formula; space group; system; method; volume [Å³ per atom]; measured
ZrNi2Zn3; P6/mmm; -; r²SCAN+rVV10; 13.8; -
CuSc₃O₆; Ia-3; -; r2SCAN meta-GGA; 11.4; -
SrPd₂In; P6₃/mmc; uniaxial strain ∥ [11-20]: +0.5%; HSEsol; 23.1; -
Zn2Fe7O12; I41/amd; -; r²SCAN+U; 10.8; -
BaCaMg₄Sb₄; Cmme; (2,2) superlattice; HSE06 hybrid DFT; 29.4; -
Ba₃Y; Cmmm; -; DFT (PBEsol); 47.5; -
Sr₂TaN₃; C2/c; -; r2SCAN meta-GGA; 17.8; volume = 17.68 Å³/atom (diffraction)
Ca₂BiBr; R-3m; uniaxial strain ∥ [0001]: +2%; r²SCAN+SOC; 33.3; -
Hf₂MoIn; P4/mmm; P = 6 GPa; r²SCAN-L; 19.2; -
YAuS₂; C2/m; -; SevenNet-0 (machine-learned potential); 27.2; -
Mg₆Ag₂Pd; P-3m1; -; r²SCAN+SOC; 18.6; -
Hf₂WAl₃; R-3m; -; HSE06 hybrid DFT; 17.5; -
LaYBi2; P4/mmm; -; PET-OMat-S (machine-learned potential); 34.5; -
Ca₂BeGe₂O₇; P-42₁m; -; r2SCAN meta-GGA; 12.3; -
Pt₅Ag₄; I4/mmm; -; EAM (force field); 15.3; -
InSeO₃F; P2₁/m; -; r2SCAN meta-GGA; 15.0; -
Cs₂HgFeBr₆; I4/mmm; -; r²SCAN+U+rVV10; 33.8; -
V2CoIrNi2Si6; Pc; 2 + 2 superlattice; r2SCAN meta-GGA; 13.7; -
In₂NP; P3m1; P3m1 ordering, 50% unlike pairs; r2SCAN meta-GGA; 20.4; -
BaSrW2O8; I-4; -; DFT-LDA; 14.8; -
YScBr6; C2; -; r²SCAN+rVV10; 32.2; -
KCu₂HfBr₈; P-1; -; r²SCAN+rVV10; 29.9; -
ScIn₃S₆; R3; -; r²SCAN+rVV10; 21.8; -
CsTlI₄; P2₁/c; -; r²SCAN+rVV10; 45.9; -
CaPdAl; Pbcm; -; r2SCAN meta-GGA; 20.9; -
NaLi₂AgI₄; I-42m; uniaxial strain ∥ [110]: -4.5%; r2SCAN meta-GGA; 35.7; -
Pt₈ReO₄(PO₄)(SO₄)₆; P2; -; r2SCAN meta-GGA; 13.9; -
Na₂FeO₃; Cc; -; r²SCAN+U; 11.5; -
chromium(II) selenide; P6₃/mmc; -; vdW-DF-cx; 18.6; volume = 17.69 Å³/atom (diffraction)
K₃NaZr₂O₆; C2/m; -; r2SCAN meta-GGA; 14.6; -
In₄GeP₂Te; I-42m; -; DFT (PBEsol); 28.6; -
Sr2Pt4InSn3; P-4m2; -; r2SCAN meta-GGA; 23.2; -